{"formula": "iron ditelluride (FeTe2)", "sg": "Pa-3", "measured": "FeTe2 (Pnnm): cohesive energy = 3.02 eV per atom (atomization enthalpy at 298 K, from formation enthalpy), formation enthalpy = -17.2 kcal/mol, or -0.249 eV/atom (298 K); FeTe2 (frohbergite, Pnnm): density = 8.094 g/cm³ (X-ray)", "xc": "DFT-r2SCAN", "distance to the convex hull [meV per atom]": 47, "energy of cohesion [eV/atom]": 3.11, "density of states at the Fermi level [per eV per atom]": 0.46, "bare linear specific-heat coefficient γb [mJ/(mol K²)]": 3.27, "crystallographic density Dx [g/cc]": 6.97, "SOC-corrected formation energy [eV/atom]": -0.036}
{"formula": "V3Al2C", "sg": "P4132", "xc": "DFT-r2SCAN", "energy of cohesion [eV/atom]": 5.27, "density of states at the Fermi level [per eV per atom]": 0.52, "bare linear specific-heat coefficient γb [mJ/(mol K²)]": 7.32, "crystallographic density Dx [g/cc]": 4.97}
{"formula": "BiSb5", "sg": "Cc", "xc": "r2SCAN+rVV10", "distance to the convex hull [meV per atom]": 5, "energy of cohesion [eV/atom]": 2.75, "density of states at the Fermi level [per eV per atom]": 0.03, "bare linear specific-heat coefficient γb [mJ/(mol K²)]": 0.42, "crystallographic density Dx [g/cc]": 7.16, "SOC-corrected formation energy [eV/atom]": 0.010}
{"formula": "indium nitride (InN)", "measured": "volume = 15.39 Å³/atom (diffraction), density = 6.81 g/cm³ (298 K), bulk modulus = 139 GPa (wurtzite, from measured elastic constants), heat capacity = 41.8 J/(mol K) (wurtzite, 300 K)", "xc": "DFT-r2SCAN", "volume V at room temperature [Å3/atom]": 15.71, "theoretical density at a temperature of 300 K [g/cc]": 6.81, "static bulk modulus [GPa]": 140, "bulk modulus at 0 K [GPa]": 137, "bulk modulus at room temperature [GPa]": 136, "Cp at room temperature [J/(mol K)]": 39.2}
{"formula": "PtAg2Zn3", "sg": "Cmmm", "xc": "DFT-r2SCAN", "distance to the convex hull [meV per atom]": 63, "energy of cohesion [eV/atom]": 2.87, "density of states at the Fermi level [per eV per atom]": 0.29, "bare linear specific-heat coefficient γb [mJ/(mol K²)]": 4.02, "crystallographic density Dx [g/cc]": 11.11, "SOC-corrected formation energy [eV/atom]": -0.218}
{"formula": "CoPd4", "sg": "I4/mmm", "xc": "DFT-r2SCAN", "distance to the convex hull [meV per atom]": 6, "energy of cohesion [eV/atom]": 4.24, "density of states at the Fermi level [per eV per atom]": 0.93, "bare linear specific-heat coefficient γb [mJ/(mol K²)]": 10.95, "crystallographic density Dx [g/cc]": 11.31}
{"formula": "D022 NbPd3", "sg": "I4/mmm", "xc": "DFT-r2SCAN", "distance to the convex hull [meV per atom]": 0.0, "energy of cohesion [eV/atom]": 5.12, "density of states at the Fermi level [per eV per atom]": 0.46, "bare linear specific-heat coefficient γb [mJ/(mol K²)]": 4.32, "crystallographic density Dx [g/cc]": 11.21}
{"formula": "Ga2PuBr5", "sg": "Fmmm", "xc": "r2SCAN+rVV10", "distance to the convex hull [meV per atom]": 135, "energy of cohesion [eV/atom]": 3.29, "density of states at the Fermi level [per eV per atom]": 0.016, "bare linear specific-heat coefficient γb [mJ/(mol K²)]": 0.32, "crystallographic density Dx [g/cc]": 4.47, "SOC-corrected formation energy [eV/atom]": -1.131}
{"formula": "C22H12MnO8", "sg": "P-1", "xc": "r2SCAN+rVV10", "phonon entropy Sph(50 K) [J/(mol K)]": 39, "phonon entropy Sph(100 K) [J/(mol K)]": 120, "phonon entropy Sph(200 K) [J/(mol K)]": 275, "phonon entropy Sph(298 K) [J/(mol K)]": 421, "phonon entropy Sph(600 K) [J/(mol K)]": 813, "phonon entropy Sph(1000 K) [J/(mol K)]": 1213}
{"formula": "V3W2Al", "sg": "P4/mmm", "xc": "PBEsol+DMFT", "γ [mJ/(mol K²)]": 11.880}
{"formula": "CsGa7", "sg": "R-3m", "xc": "DFT-r2SCAN", "distance to the convex hull [meV per atom]": 0.0, "energy of cohesion [eV/atom]": 2.73, "density of states at the Fermi level [per eV per atom]": 0.20, "bare linear specific-heat coefficient γb [mJ/(mol K²)]": 3.76, "crystallographic density Dx [g/cc]": 5.60}
{"formula": "NiBiSb", "sg": "Pmn21", "xc": "DFT-r2SCAN", "distance to the convex hull [meV per atom]": 83, "energy of cohesion [eV/atom]": 3.25, "density of states at the Fermi level [per eV per atom]": 0.46, "bare linear specific-heat coefficient γb [mJ/(mol K²)]": 3.24, "crystallographic density Dx [g/cc]": 9.57, "SOC-corrected formation energy [eV/atom]": -0.059}
{"formula": "HfAuNiCu", "sg": "Pmmm", "xc": "PBEsol+DMFT", "γ [mJ/(mol K²)]": 10.276}
{"formula": "Zn3Ga3Al", "sg": "R-3", "xc": "DFT-r2SCAN", "distance to the convex hull [meV per atom]": 94, "energy of cohesion [eV/atom]": 2.27, "density of states at the Fermi level [per eV per atom]": 0.33, "bare linear specific-heat coefficient γb [mJ/(mol K²)]": 5.39, "crystallographic density Dx [g/cc]": 6.45}
{"formula": "Co14NiPd", "sg": "Amm2", "xc": "DFT-r2SCAN", "distance to the convex hull [meV per atom]": 47, "energy of cohesion [eV/atom]": 4.64, "density of states at the Fermi level [per eV per atom]": 0.82, "bare linear specific-heat coefficient γb [mJ/(mol K²)]": 30.7, "crystallographic density Dx [g/cc]": 9.38}
{"formula": "CdAl30SiSb32", "sg": "P-42m", "xc": "r2SCAN+rVV10, quasi-harmonic to first order, at constant pressure, with the electrons' part, if any", "heat capacity at constant pressure at room temperature (r2SCAN) [J/(mol K)]": 1466}
{"formula": "LaCu6Al5", "sg": "Fddd", "xc": "DFT-r2SCAN", "distance to the convex hull [meV per atom]": 0.0, "energy of cohesion [eV/atom]": 4.18, "density of states at the Fermi level [per eV per atom]": 0.20, "bare linear specific-heat coefficient γb [mJ/(mol K²)]": 5.8, "crystallographic density Dx [g/cc]": 6.13}
{"formula": "BaFeNiP2", "sg": "I-4m2", "xc": "DFT-r2SCAN", "distance to the convex hull [meV per atom]": 0.0, "energy of cohesion [eV/atom]": 4.50, "density of states at the Fermi level [per eV per atom]": 0.49, "bare linear specific-heat coefficient γb [mJ/(mol K²)]": 5.80, "crystallographic density Dx [g/cc]": 5.59}
{"formula": "Mg2HfRh4Sn", "sg": "P4/mmm", "xc": "DFT-r2SCAN", "distance to the convex hull [meV per atom]": 0.0, "energy of cohesion [eV/atom]": 5.16, "density of states at the Fermi level [per eV per atom]": 0.26, "bare linear specific-heat coefficient γb [mJ/(mol K²)]": 4.96, "crystallographic density Dx [g/cc]": 10.04, "SOC-corrected formation energy [eV/atom]": -0.804}
{"formula": "Nb2WMo6(001) slab", "sg": "C2/m", "case": "9.8 Å thick film", "xc": "PBEsol+DMFT", "γ [mJ/(mol K²)]": 18.864}
{"formula": "Ca3S2Se", "sg": "Immm", "xc": "PET-OMAD-S (machine-learned potential)", "lowest Γ-point phonon frequency excluding acoustic modes (imaginary reported as negative) [cm^-1]": 119.4, "average linear CTE at room temperature [×10⁻⁶ K⁻¹]": 14.82, "thermodynamic Grüneisen parameter γth at room temperature": 1.499, "constant-pressure heat capacity at room temperature [J/(mol K)]": 142.80, "S_298.15 [J/(mol K)]": 185.04}
{"formula": "TiCo3B2", "sg": "P6/mmm", "xc": "PBEsol+DMFT", "γ [mJ/(mol K²)]": 11.748}
{"formula": "Cr3Rh13", "sg": "Amm2", "xc": "DFT-r2SCAN", "distance to the convex hull [meV per atom]": 23, "energy of cohesion [eV/atom]": 5.17, "density of states at the Fermi level [per eV per atom]": 0.94, "bare linear specific-heat coefficient γb [mJ/(mol K²)]": 35.5, "crystallographic density Dx [g/cc]": 11.38}
{"formula": "VIr", "sg": "Cmcm", "xc": "PBEsol+DMFT", "γ [mJ/(mol K²)]": 3.438}